At the r2SCAN meta-GGA level, laurionite (Pb(OH)Cl) shows an atomic volume of 17.6 Å^3/atom. When it is measured, the volume is 17.33 Å³/atom (diffraction). According to GGA-PBEsol, A15 V3Pt (space group Pm-3n) (at 4.5 GPa) has an atomic volume of 13.2 Å^3/atom. Experiment gives V3Pt (Pm-3n) at ambient pressure a volume of 13.95 Å³/atom (diffraction). According to r2SCAN meta-GGA, C2 Hf3 Si1 (space group P6_3/mmc) has an atomic volume of 14.5 Å^3/atom. At the MACE-MPA-0 (machine-learned potential) level, Ti4Mo3Pt (space group Pmmm) shows an atomic volume of 15.7 Å^3/atom. According to HSE06 hybrid DFT, RaSrSTe (space group R3m) has an atomic volume of 36.6 Å^3/atom. According to r2SCAN meta-GGA, NiSn (space group C2/m) has an atomic volume of 16.4 Å^3/atom. Experiment gives NiSn (P63/mmc) a volume of 18.18 Å³/atom (diffraction). According to r2SCAN meta-GGA, ZrF4 (space group C2/c) has an atomic volume of 12.3 Å^3/atom. As measured, ZrF4 (P42/m) has a volume of 12.04 Å³/atom (293 K, diffraction). According to r2SCAN meta-GGA, tau-boride Zr2Co21B6 has an atomic volume of 10.1 Å^3/atom. In the lab, it shows a volume of 10.26 Å³/atom (diffraction). According to r2SCAN meta-GGA, Cu4 Ga4 La3 (space group Immm) has an atomic volume of 20.6 Å^3/atom. At the r2SCAN meta-GGA level, ordered Sc2Hf0.5Zr0.5In (space group I4/mmm) shows an atomic volume of 23.0 Å^3/atom. At the r2SCAN meta-GGA level, Ag1 Mg3 Sn4 Sr2 (space group P-4m2) shows an atomic volume of 27.3 Å^3/atom. At the HSE06+D3 level, CO2-III (space group Cmce) (remark: doubtful: two programs disagree under rVV10) shows an atomic volume of 15.2 Å^3/atom. In experiments on CO2 (Pa-3), the volume is 14.82 Å³/atom (150 K, diffraction). According to r2SCAN meta-GGA, S24 Sc23 Se24 Sn1 (space group P-1) has an atomic volume of 21.6 Å^3/atom. According to r2SCAN+D3(BJ)-ATM, La3Y3Bi3TeSe2 (space group Cm) has an atomic volume of 30.6 Å^3/atom. At the r2SCAN meta-GGA level, ordered Mn2Ge0.5Si0.5C (space group P-6m2) shows an atomic volume of 10.9 Å^3/atom. At the OFR2 level, ordered Sn0.5Ge0.5Se (space group Fd-3m) shows an atomic volume of 23.9 Å^3/atom. At the HSE06 hybrid DFT level, Au3 Bi2 Pb1 Pt2 Sc5 Sn2 (space group P6_3mc) shows an atomic volume of 21.9 Å^3/atom. At the PET-OMat-S (machine-learned potential) level, C2 N2 Ta1 Zr3 (space group R-3m) ((0001) biaxial strain, ε = -1.5%) shows an atomic volume of 11.9 Å^3/atom. According to rev-vdW-DF2, Ga1 O2 S1 Y1 (space group P4mm) has an atomic volume of 15.5 Å^3/atom. At the r2SCAN meta-GGA level, Ag1 Ba1 Ga3 (space group I-4m2) shows an atomic volume of 22.8 Å^3/atom. At the r2SCAN meta-GGA level, Fe3 Mo1 Zr2 (space group R-3m) shows an atomic volume of 15.7 Å^3/atom. At the r2SCAN meta-GGA level, ordered Ba0.5Ca0.5Se (space group R-3m) shows an atomic volume of 31.2 Å^3/atom. At the r2SCAN+rVV10 level, Be2 Mg1 Te3 (space group Cc) shows an atomic volume of 25.7 Å^3/atom. At the revM06 level, ordered Mg0.5Zn0.5Te (space group R3m) shows an atomic volume of 30.9 Å^3/atom.